Simulation summary

According to r²SCAN+rVV10, C14H15NO3 (P21) has a formation energy per atom of -0.18 eV per atom.
At the r²SCAN+rVV10 level, P4_2/n Hf3Ge(100) on P4_2/nmc HfO2(100) (remark: this method failed a lab check: work of separation) shows a work of separation (WoS) of 2.41 J m-2.
At the r²SCAN+rVV10 level, Rb2NaUSe4 (P2/m) shows a zz component of the Na electric-field-gradient tensor in its principal axis system of 0.31 ×10²¹ V/m², a Na-site field-gradient asymmetry parameter of 0.80, a modulus of the sodium nuclear quadrupole coupling e²Qq/h of 0.770 MHz and a highest Na NQR frequency of 0.424 MHz.
At the r2SCAN level, AlErPd (Pnma, orthorhombic) shows a per-atom electron population of the occupied Er(5d) states of 2.0, an occupied Er 5d band center relative to the Fermi level of -2.62 eV, a per-atom electron population of the occupied Pd(4d) states of 9.2, an occupied Pd 4d band center relative to the Fermi level of -4.00 eV, a per-atom electron population of the occupied Al(3p) states of 2.3 and an occupied Al 3p band center relative to the Fermi level of -2.84 eV.
At the PBEsol+U level, UCd2P2O10 (C2/m) shows a bulk elastic modulus of 72 GPa.
According to optB86b-vdW, Se8Ta5 (P-3m1, trigonal) has a mean atomic volume of 20.8 A^3/atom.
According to r²SCAN+rVV10, Br2CaIK (Cmcm, orthorhombic) has a mean atomic volume of 34.0 A^3/atom.
At the r2SCAN level, layered perovskite O4RuSr2 shows a modulus of rigidity of 78.1 GPa, an elastic modulus of 199 GPa, a ν of 0.27, a crystal density of 5.88 g/cm³, a bulk modulus of elasticity of 146 GPa and an AU of 0.44. When it is measured, the shear modulus is 66.79 GPa (single crystal, 295 K) and the density is 5.911 g/cm³ (K2NiF4 type).